Simulation summary

[r2SCAN] Co6ErGe6 (space group P6/mmm): V_zz(Co) = -1.97 ×10²¹ V/m², Co-site field-gradient asymmetry parameter = 0.31, magnitude of C_Q(Co) = 20.0 MHz, highest nuclear quadrupole resonance frequency of cobalt = 4.25 MHz
[SevenNet-0 (machine-learned potential)] GeSi3Sn4 (space group Cm), biaxially strained by +1.6% in the (001) plane: V/N = 28.4 Å^3/atom
[r2SCAN] Pt2RhSnY3Zn2 (space group Amm2): Sn-site field-gradient asymmetry parameter = 0.97
[r2SCAN] KNa4O5Sb (space group C2/m): V_zz(K) = -9.04 ×10²¹ V/m², K-site field-gradient asymmetry parameter = 0.91, magnitude of C_Q(K) = 13.2 MHz, highest nuclear quadrupole resonance frequency of potassium = 7.44 MHz, V_zz(Sb) = 25.9 ×10²¹ V/m², Sb-site field-gradient asymmetry parameter = 0.08
[r2SCAN+rVV10 with HSE06 band edges] cubic VFeSb(100)/cubic Mg3NF3(100) heterojunction: valence band offset ΔE_v (positive if lower in the substrate) = 2.20 eV, conduction band offset ΔE_c (positive if lower in the substrate) = -1.83 eV
[r2SCAN] K4Nb3O10(001) (space group I4/mmm): CH4 adsorption energy ΔE_ads in the molecular state from r2SCAN = -0.10 eV
[r2SCAN] Ta14NbW (space group Cmmm): Ta 5d orbital occupancy per atom = 4.0, band center ε_5d − E_F of occupied Ta states = -1.75 eV, Nb 4d orbital occupancy per atom = 4.4, band center ε_4d − E_F of occupied Nb states = -1.74 eV, W 5d orbital occupancy per atom = 5.0, band center ε_5d − E_F of occupied W states = -1.92 eV
[r2SCAN] GdNiP (space group P63/mmc): ⟨ε_2^inter⟩ (800–2500 nm) = 15
[r2SCAN] O3VY (space group Pnma), Y 3d core electrons, reference: yttrium, in space group 194: binding energy E_B (E_VBM = 0) = 157.45 eV, XPS chemical shift = 1.65 eV, initial-state contribution to the core-level shift = -0.33 eV, final-state screening contribution to the chemical shift = 1.98 eV
[r2SCAN+rVV10] C7H19Cl2CuN3 (space group P-1): energy above the ground-state hull = 120 meV atom⁻¹, E_coh = 4.01 eV/atom, density ρ = 1.70 g cm⁻³
[r2SCAN+rVV10] glassy Ge36Te42Se22 (at.%) (remark: a learned potential made the glass): ε_∞ = 12.2, total static dielectric constant = 19.5
[r2SCAN+rVV10] AsTe3Zr3 (space group P21/m): avg. Bader charge (Zr) = 1.62 e, avg. Bader charge (As) = -1.86 e, avg. Bader charge (Te) = -1.00 e
[r2SCAN+rVV10] RhSb3Sr3 (space group C2/m): free-carrier plasma frequency = 2.19 eV, RMS Fermi velocity = 3.54 ×10⁵ m/s, ρ_0λ product = 40.0 ×10⁻¹⁶ Ω m², minimum plasma energy ħω_p = 0.90 eV, maximum plasma energy ħω_p = 3.31 eV, ρλ along the most favorable axis = 19.3 ×10⁻¹⁶ Ω m²
[rVV10] Br6GeMn2 (space group C2/m): maximum spin magnetic moment on a single atom = 4.516 Bohr magnetons
[r2SCAN+U] MgCo3MnO8 (space group C2), at 300 K: κ_ph ∥ a = 33 W m⁻¹ K⁻¹, κ_ph ∥ b = 34 W m⁻¹ K⁻¹, κ_L along c = 19 W m⁻¹ K⁻¹
[HSE06] wurtzite aluminum nitride (space group P63mc), Mg_Al–Zr_Al pair (remark: at or just beyond a band edge in HSE06): (−/2−) level relative to the valence band maximum = 5.88 eV, (−/2−) level's depth below the conduction band minimum = -0.29 eV
[r2SCAN] CuNb5Rh4 (space group P4/mmm): absorption cross section per unit volume of a small sphere in water from 400 to 700 nm = 11 μm²/μm³, absorption cross section per unit volume of a small sphere in water from 700 to 1350 nm = 4.6 μm²/μm³
[revPBE0] magnesium nitride (space group P63/mmc), biaxially strained by +1% in the (0001) plane: theoretical direct gap E_g,dir = 3.170 eV [observed: unstrained Mg3N2 (Ia-3): band gap 2.8 eV]
[r2SCAN+rVV10] LiYCdBr6 (space group P-31c): NN Cd–Br separation = 2.78 Å, NN Li–Br separation = 2.78 Å, NN Y–Br separation = 2.79 Å
[PET-MAD-S 1.6 (machine-learned potential)] Cd3Te5Zn2 (space group I-4m2): Hill shear modulus = 17.03 GPa, aggregate Young's modulus Y (VRH) = 44.91 GPa, second-order elastic constant C11 = 67.64 GPa, second-order elastic constant C12 = 20.65 GPa, second-order elastic constant C13 = 34.39 GPa, second-order elastic constant C33 = 57.82 GPa
[G0W0 and the Wannier-Mott model, for the lowest exciton, which may be dark or indirect] defect chalcopyrite zinc thiogallate, at the r2SCAN geometry (remark: with the binding by the Wannier–Mott model): theoretical optical bandgap = 3.92 eV
[r2SCAN] Ta4NiAl (space group P4/mcc): free-carrier plasma frequency = 2.25 eV, RMS Fermi velocity = 2.03 ×10⁵ m/s, ρ_0λ product = 25.0 ×10⁻¹⁶ Ω m², minimum plasma energy ħω_p = 1.91 eV, maximum plasma energy ħω_p = 2.80 eV, ρλ along the most favorable axis = 20.3 ×10⁻¹⁶ Ω m²
[r2SCAN] Ga4Mn2Sc (space group I4/mmm): magnetic moment per atom = 0.81 μB/atom
[r2SCAN] TaMoMnFe3 (space group P63mc): largest atom-resolved magnetic moment = 2.80 Bohr magnetons, saturation magnetisation μ_0M_s = 0.00 T, Fermi-level spin polarization magnitude = 0.00 %, magnetic energy difference ΔE = E_other − E_FM (lowest-energy other order) = -48.8 meV per magnetic atom